Calculated properties

BeN2Ta (P6_3mc) by r2SCAN meta-GGA → calculated density 9.53 g cm⁻³, energy relative to competing phases 165 meV per atom, E_coh per atom 6.44 eV per atom, D(EF) 0.44 per eV per atom
BPrPt4 (P6/mmm) by r2SCAN meta-GGA → formation enthalpy -0.85 eV per atom
C10H15Cl2CrO (P-1) by r2SCAN+rVV10 → effective mass of electrons 48.00 m_0
Bi2ClO4Sm (P4/mmm), hole transport by HSE06 hybrid DFT → maximum S²σ/τ at 300 K 10 ×10¹⁰ W/(m K² s), maximum S²σ/τ at 600 K 30 ×10¹⁰ W/(m K² s), maximum S²σ/τ at 900 K 48 ×10¹⁰ W/(m K² s)
amorphous Sb8Ge5S50Te37 by r2SCAN+rVV10 (remark: a learned potential made the glass; this method failed its lab check; its conductivities tend to be low) → Allen-Feldman thermal conductivity at 600 K 0.149 W/m-K
hcp Hf (P63/mmc) by vdW-DF2 → elastic constant C33 184 GPa, elastic constant C44 49.0 GPa, elastic constant C66 51.4 GPa [measured: C33 197 GPa (hcp, single crystal), C44 55.7 GPa (single crystal, 300 K), C66 51.9 GPa (hexagonal, single crystal, 298 K)]
NiPtSi (P3m1), +1.2% [1-100] uniaxial strain by GGA-PBEsol → average volume per atom 13.2 Å^3/atom
monoclinic HfO2 (P2_1/c), (100) slab, 5.0 Å thick film by sX-LDA → theoretical minimum direct band gap 4.843 eV [measured: bulk HfO2 (monoclinic, P21/c): smallest direct gap 5.61 eV (powder, 300 K, diffuse reflectance)]
Zn2PtO4 (Imma) by HSE06 hybrid DFT → theoretical direct gap Eg^dir 2.75 eV, theoretical band gap with SOC 2.45 eV, theoretical direct band gap with SOC 2.82 eV
LiH2PO4 (Pna21), holes by HSE06+SOC → maximum S²σ/τ at 300 K 18 ×10¹⁰ W/(m K² s), maximum S²σ/τ at 600 K 25 ×10¹⁰ W/(m K² s), maximum S²σ/τ at 900 K 25 ×10¹⁰ W/(m K² s)
TiICl2 (P-1) by r2SCAN+U+rVV10 → local magnetic moment on Ti 0.84 Bohr magnetons
As2O8PdZn2 (P-1), temperature: 300 by Boltzmann equation in PET-MAD, on a structure that the potential relaxed and DFT didn't → MLIP-BTE ⟨κ_lat⟩ at 300 K 5.81 W/m-K, κph at 300 K along the most thermally conductive direction, from the BTE using a machine learning potential (MLP) 8.42 W/m-K, lattice thermal conductivity along the least conductive direction at 300 K (BTE, machine-learned potential) 3.75 W/m-K, highest-to-lowest directional ratio of lattice thermal conductivity κl at 300 K obtained by solving the BTE with a machine learning potential (MLP) 2.25, MLIP-BTE average κ_lat at 300 K with no isotope scattering 5.87 W/m-K, avg. phonon linewidth/frequency (300 K, BTE, ML potential) 1.94 %
Au4InPd, thin (100)-oriented layer, ≈9-Å-thick layer, indices in the ordered crystal's lattice basis by MGGAC → E_vac − EF 4.89 eV
Ag3Pd7 (C2/m) by r2SCAN meta-GGA → Pd 4d partial density of states at the Fermi level per eV per Pd atom 1.13, Ag 4d partial density of states at the Fermi level per eV per Ag atom 0.092
DyGeRh (Pnma) by r2SCAN meta-GGA → principal EFG component Vzz at the Rh site 5.15 ×10²¹ V/m², (Vxx − Vyy)/Vzz at the Rh site 0.44, principal EFG component Vzz at the Ge site 3.65 ×10²¹ V/m², (Vxx − Vyy)/Vzz at the Ge site 0.41, absolute value of eQV_zz/h at the germanium nucleus 17.3 MHz, highest ν_NQR(Ge) 2.85 MHz
BaGe3Rh (I4mm) by r2SCAN meta-GGA → perceptual lightness L* 72, a* value 12, CIE 1976 a,b chroma 12
Cu15Pd2Sr2 (R-3m) by r2SCAN meta-GGA → shortest Cu–Cu distance 2.45 Å, shortest Pd–Pd distance 2.59 Å, Sr–Pd nearest-neighbor distance 2.97 Å
FrF5 (C2/c) by HSE06 hybrid DFT → theoretical direct gap Eg^dir 2.36 eV, theoretical band gap with SOC 2.26 eV, theoretical direct band gap with SOC 2.27 eV
TeZr2 (Pnma) by r2SCAN meta-GGA → average volume per atom 23.0 Å^3/atom
Y3AlO6 (R-3) by HSE06 hybrid DFT → theoretical band-gap energy 6.37 eV
Co6OF11 (Amm2) by r2SCAN+U shifted to the HSE06 gap → n(0) 1.69, electronic part of the relative permittivity (εel) 2.87, real refractive index (589 nm) 1.79, long-wavelength refractive-index anisotropy 0.263, 589 nm birefringence 0.410, absorption threshold for vertical transitions at α = 1 μm⁻¹ 2.41 eV
half-Heusler NiSbY by r2SCAN meta-GGA → electron Fröhlich coupling constant 0.210, electron-polaron binding energy Eb 5.3 meV, hole Fröhlich parameter αh 0.125, stabilisation energy of the hole polaron 3.1 meV, polaron mass for holes 0.34 m_0, average LO phonon energy 25 meV
NiZn16Zr2 (R3m) by r2SCAN meta-GGA → electronic density of states at the Fermi level N(EF) 0.29 per eV per atom
MgO2Sr (P4/mmm) by rigid-ion Morse (force field) → lowest Γ-point phonon frequency excluding acoustic modes (imaginary reported as negative) -223.7 cm⁻¹
Ge2NiSr (Cmcm) by r2SCAN meta-GGA → elastic stiffness constant C44 56.6 GPa, elastic stiffness constant C55 38.4 GPa, elastic stiffness constant C66 48.5 GPa
O4SbTiTl (P2_1/m) by r2SCAN+rVV10 → Ti–O nearest-neighbor distance 1.79 Å, Sb–O nearest-neighbor distance 1.96 Å, Tl–O nearest-neighbor distance 2.70 Å
Heusler Co2MnGe(100)/PbFCl-type LaSF(001) stack by r2SCAN+rVV10 → shortest nearest-neighbour distance across the interface 2.31 Å, interface dipole -0.28 eV
CuZrVS4 (Imma) by r2SCAN meta-GGA → volume dependence of the magnetic moment, ∂ln m/∂ln V 0.52, bulk modulus 90.8 GPa
Se2TeZn3 (Cc), hole transport by r2SCAN+SOC → maximum S²σ/τ at 300 K 6.3 ×10¹⁰ W/(m K² s), maximum S²σ/τ at 600 K 20 ×10¹⁰ W/(m K² s), maximum S²σ/τ at 900 K 36 ×10¹⁰ W/(m K² s)
AlNiO6Y2 (P2_1/c) by r2SCAN+U shifted to the HSE06 gap → RI at 589 nm (along b) 2.24, refractive index at 589 nm for light polarized at 21° to a 2.33, principal index of refraction at λ = 589 nm with vibration direction 56° from c 2.47
Ge2Pt (Pnnm) by GGA-PBEsol → formation enthalpy -0.38 eV per atom
crystalline Mo3Ir on amorphous Al2O3 with 7 O/nm² between them by r2SCAN meta-GGA (remark: a learned potential made the glass; this method failed its lab check) → metal gate effective work function 5.204 eV